TlBa2SbO6 (Fm-3m, cubic) | r²SCAN | number of 6s electrons per thallium atom in filled states: 0.7 | mean energy of the filled thallium 6s states measured from the valence band edge: -5.99 eV | number of 6p electrons per thallium atom in filled states: 0.8 | mean energy of the filled thallium 6p states measured from the valence band edge: -3.49 eV | number of 5p electrons per barium atom in filled states: 5.9 | mean energy of the filled barium 5p states measured from the valence band edge: -10.53 eV
ordered BeTe0.25Se0.75 (Pmn21, orthorhombic) | HSE | theoretical E_g^dir: 3.69 eV | theoretical band gap in the presence of spin-orbit coupling: 3.49 eV
Cu7In (Fm-3m), neutral In vacancy, 32-atom cell | AM05 | DOS within ~0.4 eV of E_F: 0.300 states/eV per atom
GdTi6Sn4 (R-3m, rhombohedral) | r²SCAN | number of 5d electrons per gadolinium atom in filled states: 2.4 | gadolinium 5d band centre (filled states only, Fermi level at zero): -2.13 eV | number of 4f electrons per gadolinium atom in filled states: 7.0 | gadolinium 4f band centre (filled states only, Fermi level at zero): -5.30 eV | number of 3d electrons per titanium atom in filled states: 2.9 | titanium 3d band centre (filled states only, Fermi level at zero): -1.46 eV
Tl2BiCuCl6 (I4mm, tetragonal) | r2SCAN+rVV10 | theoretical energy band gap: 1.19 eV
orthorhombic CuGeO3 (Pmma), -0.5% uniaxial strain along [010] | LDA+U (remark: not the ground state) | maximum atom-resolved spin moment: 0.727 μB
SrSiP2 (I-42d, tetragonal), electrons in the conduction band | HSE06+SOC | maximum S²σ/τ at 300 K: 30 ×10¹⁰ W/(m K² s) | maximum S²σ/τ at 600 K: 58 ×10¹⁰ W/(m K² s) | maximum S²σ/τ at 900 K: 69 ×10¹⁰ W/(m K² s)
Mg3MoO6 (R3, rhombohedral) | r²SCAN | elastic stiffness C11: 280 GPa | elastic stiffness C12: 111 GPa | elastic stiffness C13: 80.3 GPa | elastic stiffness C33: 259 GPa | elastic stiffness C44: 70.9 GPa | elastic stiffness C14: 16.3 GPa
FeAl4 (C2/c, monoclinic) | r²SCAN | net magnetization: 0.20 Bohr magnetons per atom
Ga2AlN3 (P3m1, trigonal) | GW (G₀W₀@HSE06) | theoretical direct band gap: 4.381 eV; vs observed: Ga2AlN3 (alloy, P63mc): band gap 4.09 eV (film, photoluminescence peak)
Ni2VGe (P4/mmm, tetragonal) | r²SCAN | average volume per atom: 12.1 Å^3/atom
MgZn5Se2Te4 (P3m1, trigonal), (0001) plane strained biaxially by +2.4% | DD-RSH-CAM | theoretical energy band gap: 1.96 eV
germanium antimonide (C2/m, monoclinic) | r2SCAN+rVV10 | density: 5.73 g/cm3 | signed distance to the hull of all other phases (positive above): 53 meV/atom | cohesive energy E_c: 3.38 eV/atom
Td-WTe2(001)/α-V3S(110) interface | r2SCAN+rVV10 | separation work: 1.30 J/m^2 | minimum atom–atom distance between film and substrate: 2.59 angstrom | work function of WTe2 minus that of V3S: 1.01 eV
bcc W(110)/zircon-type HfSiO4(101) interface | r2SCAN+rVV10 | minimum atom–atom distance between film and substrate: 2.22 angstrom | interface dipole (ID): 1.98 eV
amorphous Si62B21Zr17 oxide | r2SCAN+rVV10 (remark: a learned potential made the glass; this method failed its lab check; its conductivities tend to be low) | harmonic (Allen-Feldman) thermal conductivity at 100 K: 0.383 W/mK | harmonic (Allen-Feldman) thermal conductivity at 150 K: 0.515 W/mK | harmonic (Allen-Feldman) thermal conductivity at 200 K: 0.607 W/mK | harmonic (Allen-Feldman) thermal conductivity at 250 K: 0.673 W/mK | harmonic (Allen-Feldman) thermal conductivity at 400 K: 0.793 W/mK | harmonic (Allen-Feldman) thermal conductivity at 500 K: 0.838 W/mK